{"compound": "ThS2(100)/Ga2AsP(100) [zincblende (110)]", "method": "r2SCAN+rVV10", "work of separation per unit area [J m⁻²]": 0.90, "d_min (film–substrate) [angstrom]": 2.27, "dipole-induced potential shift at the interface [eV]": 0.48}
{"compound": "Mg3CdO4", "space_group": "Pmn21", "system": "neutral Mg vacancy, site 4b at 0.25 0.66 0.0, Mg-rich", "method": "r2SCAN meta-GGA", "unrelaxed defect formation energy [eV]": 9.95, "net moment change [μB]": 2}
{"compound": "Mo2NbTa3", "space_group": "I4/mmm, no. 139", "system": "I4/mmm order with 56% unlike pairs", "method": "TM", "formation energy per atom [eV per atom]": -0.11}
{"compound": "alpha-BeO", "system": "boron-vacancy pair (B_Be–V_O)", "method": "HSE06 hybrid DFT", "remark": "B_Be–v_O can rearrange into a lower defect", "transition level (3+/+) above E_v [eV]": 3.38, "transition level (3+/+) below E_c [eV]": 6.20, "transition level (+/−) above E_v [eV]": 6.77, "transition level (+/−) below E_c [eV]": 2.81}
{"compound": "AgAcSrSe3", "space_group": "P21/m, no. 11", "method": "r2SCAN+rVV10", "silver electric field gradient (V_zz) [×10²¹ V/m²]": 2.92, "electric field gradient asymmetry η at the silver nucleus": 0.11, "strontium electric field gradient (V_zz) [×10²¹ V/m²]": -1.87, "electric field gradient asymmetry η at the strontium nucleus": 0.08, "absolute value of eQV_zz/h at the strontium nucleus [MHz]": 13.8, "frequency of the uppermost Sr NQR line [MHz]": 2.30}
{"compound": "Tb2Te3", "space_group": "Fddd, no. 70", "method": "r2SCAN+rVV10", "modulus of elasticity in shear [GPa]": 23.5, "elastic modulus [GPa]": 57.9, "transverse contraction ratio": 0.23, "theoretical density [g/cm3]": 6.70, "bulk modulus −V(∂P/∂V) [GPa]": 35.7, "elastic anisotropy (universal index)": 0.37}
{"compound": "MnBiSe2Br", "space_group": "Pnma, no. 62", "system": "at 300 K", "method": "r2SCAN+rVV10", "wavenumber below which modes carry 50% of the heat in a polycrystal with 100 nm grains [cm^-1]": 36, "wavenumber below which modes carry 90% of the heat in a polycrystal with 100 nm grains [cm^-1]": 128}
{"compound": "AuK3O(210) surface", "space_group": "Pm-3m, no. 221", "system": "terminated by half a plane of KAu, with K2O beneath, from the bulk band edges", "method": "HSE06 hybrid DFT", "surface electron affinity χ [eV]": 1.69}
{"compound": "GeB3", "space_group": "Imma", "system": "holes", "method": "r2SCAN+SOC", "maximum power factor per unit relaxation time (PF/τ) at 300 K [×10¹⁰ W/(m K² s)]": 26, "maximum power factor per unit relaxation time (PF/τ) at 600 K [×10¹⁰ W/(m K² s)]": 47, "maximum power factor per unit relaxation time (PF/τ) at 900 K [×10¹⁰ W/(m K² s)]": 57}
{"compound": "Cr2P3O12", "space_group": "R-3, no. 148", "method": "r2SCAN+U", "d ln M/d ln V": 0.84, "bulk modulus −V(∂P/∂V) [GPa]": 58.0}
{"compound": "AgSnO5P", "space_group": "C2/c, no. 15", "system": "substitutional nitrogen impurity at the oxygen site (N_O), site 8f at 0.09 0.22 0.63", "method": "r2SCAN with HSE06 band edges", "number of unpaired electrons (q = 0)": 1, "number of unpaired electrons (q = -1)": 0.00}
{"compound": "InBa5I4", "space_group": "I4/m, no. 87", "method": "r2SCAN+rVV10", "color coordinate L*": 59, "color coordinate a*": -1, "CIE 1976 b* coordinate": 13, "C*_ab": 13}
{"compound": "Pr2Ir2Ga", "space_group": "C2/c", "method": "r2SCAN meta-GGA", "remark": "4f moments left out", "magnetic moment [Bohr magnetons per atom]": 0.00}
{"compound": "Ti3Ge4Si2", "space_group": "C222", "method": "PET-MAD-S 1.6 (machine-learned potential)", "lowest ω_opt(Γ) (< 0 if imaginary) [cm^-1]": 105.3}
{"compound": "ZnSb", "space_group": "R-3m, no. 166", "expt.": "ZnSb (Pbca): volume = 24.41 Å³/atom (diffraction)", "method": "r2SCAN+D4", "volume per atom [Å3/atom]": 27.6}
{"compound": "C14H10O6U", "space_group": "C2/m, no. 12", "method": "r2SCAN+rVV10", "vibrational free energy F_vib at T = 50 K [meV atom⁻¹]": 190, "vibrational free energy F_vib at T = 100 K [meV atom⁻¹]": 188, "vibrational free energy F_vib at T = 200 K [meV atom⁻¹]": 182, "vibrational free energy F_vib at T = 298 K [meV atom⁻¹]": 172, "vibrational free energy F_vib at T = 600 K [meV atom⁻¹]": 120, "vibrational free energy F_vib at T = 1000 K [meV atom⁻¹]": 12}
{"compound": "Ag2HgSiSeS3", "space_group": "Cm", "method": "r2SCAN meta-GGA", "calculated VBM–CBM gap [eV]": 0.69}
{"compound": "Ca2SrTeO6", "space_group": "R-3, no. 148", "method": "r2SCAN meta-GGA", "convex hull distance ΔE_hull [meV atom⁻¹]": 87, "E_coh [eV per atom]": 5.06, "theoretical density [g/cm3]": 4.55, "formation energy with SOC [eV per atom]": -2.525}
{"compound": "Co2BaF6", "space_group": "P-31m, no. 162", "system": "+0.8% uniaxial strain along [11-20]", "method": "r2SCAN meta-GGA", "remark": "without LO-TO splitting", "highest phonon wavenumber at q = 0 (without LO–TO splitting) [cm^-1]": 449}
{"compound": "Sc2ZrPd3", "space_group": "Immm", "method": "BEEF-vdW", "volume per atom [Å3/atom]": 19.4}
{"compound": "GeSe", "space_group": "R-3m, no. 166", "system": "at 300 K", "method": "r2SCAN+rVV10", "median phonon MFP for thermal transport [nm]": 29, "median speed of heat-carrying phonons [km/s]": 2.0, "median phonon scattering time for heat-carrying modes [ps]": 12}
{"compound": "CePbLi2Se4", "space_group": "P2/m, no. 10", "method": "r2SCAN shifted to the HSE06 gap", "static refractive index n(0)": 2.94, "high-frequency dielectric constant": 8.67, "RI at 589 nm": 3.14, "long-wavelength birefringence": 0.274, "refractive-index anisotropy at 589 nm": 0.371, "E_onset (direct absorption, α = 1/μm) [eV]": 1.18}
{"compound": "In2Mg2SeS4", "space_group": "P-3m1, no. 164", "system": "at 300 K", "method": "r2SCAN+rVV10", "median group velocity of heat-carrying phonons along the direction of highest thermal conductivity [km/s]": 1.7, "median heat-carrier lifetime in the most thermally conductive direction [ps]": 20}
{"compound": "ZrHfLa2O7", "space_group": "Cm, no. 8", "method": "DFT-LDA", "calculated lowest direct bandgap [eV]": 4.052}